Rh₃H₈ [Pm3̄m] by r2SCAN with the coupling to phonons -> r2SCAN Sommerfeld coefficient 13.04 mJ/(mol K²)
NaSbF4 [P2/c] by r2SCAN -> volume 18 Å³/atom; vs measured: NaSbF4 (P21/c): volume 15.83 Å³/atom (diffraction)